formula & space group & case & theory & remark & result & lab value \\
\hline
Hf$_{3}$ZrN$_{4}$ & P4/mmm & neutral N vacancy (VN) (next to 5 Hf and 1 Zr), 32-atom supercell, referenced to the pure elements & GGA-PBEsol & doubtful: it includes the strain energy of another functional's geometry & formation enthalpy 3.59 eV & - \\
matlockite-type strontium fluorobromide & - & - & r2SCAN+rVV10 & - & bulk modulus 48 GPa & bulk modulus 52 GPa \\
W2CSi & Pmm2 & - & MACE-MPA-0 (machine-learned potential) & - & E$_{f}$ 0.21 eV atom⁻¹ & - \\
KScTe$_{2}$ & R$\bar{3}$m & - & LDA & - & elastic tensor component C$_{13}$ 22.63 GPa; elastic tensor component C$_{33}$ 59.92 GPa; elastic tensor component C$_{44}$ 25.62 GPa; Poisson's ratio (Voigt–Reuss–Hill average) 0.243; longitudinal sound velocity v$_{l}$ (polycrystalline) 3.795 km s⁻¹; polycrystalline shear wave velocity 2.212 km s⁻¹ & - \\
Pt$_{4}$Si & P4/nmm & (111) surface plane & r²SCAN & - & vacuum work function 5.21 eV & - \\
Ba$_{3}$Gd$_{4}$O$_{9}$ & R3 & - & GGA-PBE & - & E$_{f}$ -3.10 eV atom⁻¹ & - \\
ZrAu$_{3}$ & Pmmn & - & r²SCAN & - & E$_{f}$ -0.55 eV atom⁻¹ & - \\
sodium nitrate & Ccc2 & - & DD-r2SCANH & - & calculated band gap 10.19 eV & - \\
BeAlReO$_{6}$ & P2$_{1}$ & - & r2SCAN+rVV10 & - & modulus of rigidity 27 GPa; Young's modulus of elasticity 66 GPa & - \\
Ca(HF)(AsF6)2 & P21/c & - & r²SCAN & - & net spin moment 0.00 μ_B/atom & - \\
GaIBr$_{4}$Cl$_{4}$ & C2 & - & rev-vdW-DF2 & - & E$_{f}$ -0.50 eV atom⁻¹ & - \\
HfVBr$_{6}$ & P$\bar{3}$1m & - & r2SCAN+rVV10 & - & E$_{f}$ -1.46 eV atom⁻¹ & - \\
AgCoF$_{5}$ & P4/m & - & r2SCAN+U & - & E$_{f}$ -1.72 eV atom⁻¹ & - \\
Sr$_{2}$LuRuO$_{6}$ & P2$_{1}$/c & - & r²SCAN & - & ρ$_{calc}$ 6.81 g/cc; energy relative to competing phases -43 meV atom⁻¹; cohesive energy E$_{c}$ 5.87 eV atom⁻¹ & - \\
ZnBN & R$\bar{3}$m & - & r2SCAN+rVV10 & - & ρ$_{calc}$ 4.22 g/cc; energy relative to competing phases 55 meV atom⁻¹; cohesive energy E$_{c}$ 5.14 eV atom⁻¹; density of states at the Fermi level 0.08 per eV per atom & - \\
LiSn$_{2}$ & P4/mmm & wavelength: 800, thickness: 10 & PBEsol, for the best-conducting or the mean polarisation & - & lowest plasmon energy ħω_p (highest-conductivity or averaged polarization) 13.11 eV & - \\